Simulation summary

formula  symmetry  theory  result  experimental value
Cr2Te3  P-31c  r2SCAN meta-GGA  E_hull 0.0 meV atom⁻¹; E_coh 3.22 eV/atom; D(E_F) 0.23 per eV per atom; band value of the electronic specific heat coefficient 2.70 mJ/(mol K²); crystal density 6.28 g/cm³; formation energy with SOC -0.456 eV/atom  density 7 g/cm³
LaIrGe3  No. 107  r2SCAN meta-GGA  E_hull 0.0 meV atom⁻¹; E_coh 5.31 eV/atom; D(E_F) 0.28 per eV per atom; band value of the electronic specific heat coefficient 3.30 mJ/(mol K²); crystal density 9.12 g/cm³; formation energy with SOC -0.769 eV/atom  Sommerfeld coefficient 4 mJ/(mol K²) (below 8 K, from the heat capacity, on a polycrystal)
Nb2GeSiSb2  P-4m2  r2SCAN meta-GGA  E_hull 6 meV atom⁻¹; E_coh 4.83 eV/atom; D(E_F) 0.17 per eV per atom; band value of the electronic specific heat coefficient 2.46 mJ/(mol K²); crystal density 7.85 g/cm³; formation energy with SOC -0.410 eV/atom  -
Fe3RhPt2  No. 123  r2SCAN meta-GGA  E_hull 31 meV atom⁻¹; E_coh 5.41 eV/atom; D(E_F) 0.55 per eV per atom; band value of the electronic specific heat coefficient 7.74 mJ/(mol K²); crystal density 13.38 g/cm³; formation energy with SOC -0.264 eV/atom  -
LiHf2S4  No. 12  r2SCAN meta-GGA  E_hull 0.0 meV atom⁻¹; E_coh 5.50 eV/atom; D(E_F) 0.30 per eV per atom; band value of the electronic specific heat coefficient 4.90 mJ/(mol K²); crystal density 5.81 g/cm³; formation energy with SOC -1.767 eV/atom  -
NbCrB3  No. 63  r2SCAN meta-GGA  E_hull 4 meV atom⁻¹; E_coh 6.32 eV/atom; D(E_F) 0.36 per eV per atom; band value of the electronic specific heat coefficient 4.20 mJ/(mol K²); crystal density 6.48 g/cm³  -
Y2CoCuGe4  No. 38  r2SCAN meta-GGA  E_hull 22 meV atom⁻¹; E_coh 4.64 eV/atom; D(E_F) 0.35 per eV per atom; band value of the electronic specific heat coefficient 6.72 mJ/(mol K²); crystal density 6.85 g/cm³  -
Pr6Fe13Tl  No. 140  r2SCAN meta-GGA  E_hull 27 meV atom⁻¹; D(E_F) 0.76 per eV per atom; band value of the electronic specific heat coefficient 35.6 mJ/(mol K²); crystal density 7.43 g/cm³; total moment (4f moments not included) 29.86 μB per formula unit; formation energy with SOC -0.036 eV/atom  -
ZrTa2C2  No. 71  r2SCAN meta-GGA  E_hull 50 meV atom⁻¹; E_coh 8.14 eV/atom; D(E_F) 0.29 per eV per atom; band value of the electronic specific heat coefficient 3.45 mJ/(mol K²); crystal density 11.36 g/cm³; formation energy with SOC -0.772 eV/atom  -
TmCoSi2  No. 63  r2SCAN meta-GGA  E_hull 6 meV atom⁻¹; D(E_F) 0.42 per eV per atom; band value of the electronic specific heat coefficient 3.92 mJ/(mol K²); crystal density 7.56 g/cm³  -
Mn4AuGaN2  No. 187  r2SCAN meta-GGA  E_hull 73 meV atom⁻¹; E_coh 4.03 eV/atom; D(E_F) 0.43 per eV per atom; band value of the electronic specific heat coefficient 8.16 mJ/(mol K²); crystal density 8.43 g/cm³; formation energy with SOC -0.440 eV/atom  -
Co2ZnGa  No. 123  r2SCAN meta-GGA  E_hull 62 meV atom⁻¹; E_coh 3.50 eV/atom; D(E_F) 0.52 per eV per atom; band value of the electronic specific heat coefficient 4.92 mJ/(mol K²); crystal density 8.91 g/cm³  -
BaIrInGe  No. 129  r2SCAN meta-GGA  E_hull 98 meV atom⁻¹; E_coh 4.45 eV/atom; D(E_F) 0.26 per eV per atom; band value of the electronic specific heat coefficient 2.40 mJ/(mol K²); crystal density 7.84 g/cm³; formation energy with SOC -0.573 eV/atom  -
La2MgAg3Zn4  No. 115  r2SCAN meta-GGA  E_hull 73 meV atom⁻¹; E_coh 2.66 eV/atom; D(E_F) 0.65 per eV per atom; band value of the electronic specific heat coefficient 15.2 mJ/(mol K²); crystal density 6.91 g/cm³  -
YCu2In5  No. 71  r2SCAN meta-GGA  E_hull 132 meV atom⁻¹; E_coh 3.15 eV/atom; D(E_F) 0.30 per eV per atom; band value of the electronic specific heat coefficient 5.60 mJ/(mol K²); crystal density 7.59 g/cm³  -
Sc2Nb4Ga3C3  No. 15  r2SCAN meta-GGA  E_hull 0.0 meV atom⁻¹; E_coh 6.12 eV/atom; D(E_F) 0.55 per eV per atom; band value of the electronic specific heat coefficient 15.6 mJ/(mol K²); crystal density 6.46 g/cm³  -